DFT results

hexagonal niobium monocarbide (P6_3/mmc), lattice fixed to that of NbN / DFT (PBEsol) / resistivity–mean free path product in the basal plane 9.956 10⁻¹⁶ Ω m² / ρλ figure of merit for c-axis transport 5.135 10⁻¹⁶ Ω m² / Poisson's ratio (Hill) 0.328 / vL (polycrystal) 8.333 km s⁻¹ / transverse sound velocity vt of the polycrystalline aggregate 4.215 km s⁻¹ / elastic Debye temperature θD 643.8 K [expt.: unstrained NbC (Fm-3m): Poisson's ratio 0.22 (298 K); unstrained NbC (NaCl type, Fm-3m): Debye temperature 761 K (calorimetric)]
trigonal KAlPH (P3m1) / DFT (r2SCAN) / magnetic moment per atom 0.00 μB/atom
trigonal AgZr2S3Cl3 (P31m) / r2SCAN+rVV10 / E_f -1.64 eV per atom
K4Ta3O8(OH)2 (Amm2) / DFT (r2SCAN) / volumetric mass density 6.20 g/cc / formation energy with respect to competing phases 52 meV per atom / cohesive energy 5.66 eV per atom / density of states at the Fermi energy 0.16 per eV per atom
tetragonal W2ZnAl (P4/mmm) / SevenNet-l3i5 (machine-learned potential) (remark: without LO-TO splitting) / highest-frequency Γ mode without LO–TO splitting 284 1/cm
tetragonal ordered Ga0.5Al0.5Sb (P-4m2) / DFT (PBEsol) (remark: without LO-TO splitting) / highest-frequency Γ mode without LO–TO splitting 325 1/cm
hexagonal Zr2V12P7 (P-6) / DFT (PBEsol) / volume 13.1 Å³ per atom
orthorhombic IrGeAs (Pmn2_1) / DFT (r2SCAN) / E_f -0.41 eV per atom
rhombohedral bismuth(III) selenide (R-3m) / r2SCAN+rVV10 / lowest optical phonon frequency 40 1/cm / maximum phonon frequency ω_max at Γ (with NAC) 183 1/cm
t-hafnia / DFT (PBEsol) / orientationally averaged electronic relative permittivity εr,∞ 5.133 / long-wavelength index of refraction (isotropic average) 2.266 [expt.: HfO2 (phase not stated): electronic permittivity 4 (refractive index squared), refractive index 2.08 (at 600 nm, 298 K)]
orthorhombic Ti2CrSi6 (C222) / DFT (r2SCAN) / volumetric mass density 4.43 g/cc / formation energy with respect to competing phases 62 meV per atom / cohesive energy 4.93 eV per atom / density of states at the Fermi energy 0.33 per eV per atom
cubic AuGa2 (Fm-3m), biaxial ε∥ = +3%, (001) plane / vdW-DF-C09 (remark: doubtful) / elastic strain energy 6.365 meV per atom
Li2ZrF6 (P-31m), +1% biaxial strain in the (0001) plane, other dimensions held / PBE0@PBE / calculated energy band gap 10.31 eV
orthorhombic tin(II) bromide (Pnma) / hybrid DFT (HSE06) / calculated smallest direct band-gap energy Eg,dir 3.12 eV [expt.: band gap 3.4 eV (powder, 300 K, diffuse reflectance)]
BiAu3Br6 (R-3) / r2SCAN+D4 / calculated energy band gap 2.66 eV
tetragonal Ca2ZnN2 (I4/mmm) / PET-OMat-S (machine-learned potential) / E_f -0.76 eV per atom [expt.: formation enthalpy -379 kJ/mol (298 K, calorimetry)]
tetragonal LaNi2P2 (I4/mmm) / PET-OMat-S (machine-learned potential) / E_f -1.01 eV per atom
Mg2SnO4 (Cmmm) / a calculation of effective masses (r2SCAN on HSE06's structure, without spin-orbit coupling) (remark: or more) / mh* along the heaviest direction 50 mₑ
tetragonal OsIn3 (P4_2/mnm) / DFT (PBE) / volumetric mass density 9.51 g/cc / formation energy with respect to competing phases 38 meV per atom / cohesive energy 3.80 eV per atom
Ta5O8Cl7 (Cmmm) / DFT (r2SCAN) / volumetric mass density 2.86 g/cc / formation energy with respect to competing phases 27 meV per atom / cohesive energy 5.99 eV per atom
orthorhombic MgZr6CdAl2 (Cmmm) / linear response in r2SCAN / electron-phonon coupling parameter λel-ph 0.57
MgHgS2 (P-4m2) / DFT (PBEsol) / length of lattice vector a 4.112 Å / unit cell dimension c 5.652 Å / volumetric mass density 5.022 g/cc / avg. NN distance rNN 2.472 Å / shortest bond length from S to its first coordination sphere 2.447 Å / maximum distance from S to its first-shell neighbors 2.544 Å
tetragonal Li4RhH4 (I4/m) / DFT (PBEsol) / volumetric mass density 2.86 g/cc / density of states at the Fermi energy 0.14 per eV per atom [expt.: density 2.707 g/cm³ (tetragonal, single crystal, single-crystal X-ray diffraction)]
monoclinic cadmium tetraphosphide (P2_1/c) / an independent-particle absorption spectrum (r2SCAN+rVV10, shifted to HSE06's gap) / birefringence at a wavelength of 589 nm 0.309 / refractive index at 589 nm 3.81 / calculated absorption onset offset E_onset − Eg 0.27 eV
cubic ordered AlAs0.25P0.75 (P-43m) / DFT (PBEsol) / volume 21.0 Å³ per atom
wurtzite beryllium oxide / DFT (PBEsol) / Voigt–Reuss–Hill shear modulus 154.1 GPa / E_VRH 373.9 GPa / C11 435.9 GPa / C12 125.5 GPa / C13 89.38 GPa [expt.: shear modulus 162 GPa (bromellite, 298 K), Young's modulus 386 GPa (α, 99.5% BeO ceramic), C11 460.6 GPa (wurtzite, single crystal, 298 K, adiabatic), C12 126.5 GPa (bromellite, single crystal), C13 88.5 GPa (wurtzite, 298 K, ultrasonic)]
rhombohedral Ba2CdWO6 (R-3) / hybrid DFT (HSE06) / volume 14.6 Å³ per atom
trigonal AgCu2Al (P-3m1) / DFT (PBEsol) / E_f -0.02 eV per atom
rhombohedral GdRhC6 (R-3m) / DFT (r2SCAN) / volumetric mass density 5.91 g/cc / formation energy with respect to competing phases 27 meV per atom / cohesive energy 7.07 eV per atom / density of states at the Fermi energy 0.20 per eV per atom
α-beryllium sulfate / DFT (r2SCAN) / magnetic moment per atom 0.00 μB/atom
tetragonal rutile tin dioxide, +1.6% (001) biaxial strain, out-of-plane dimension fixed / PBE+D3(BJ) / calculated energy band gap 0.52 eV [expt.: SnO2 (P42/mnm): band gap 3.5 eV (n-type electrode)]
rhombohedral Ag2PtBr6 (R-3) / r2SCAN+rVV10 / volumetric mass density 6.31 g/cc / formation energy with respect to competing phases -41 meV per atom / cohesive energy 2.78 eV per atom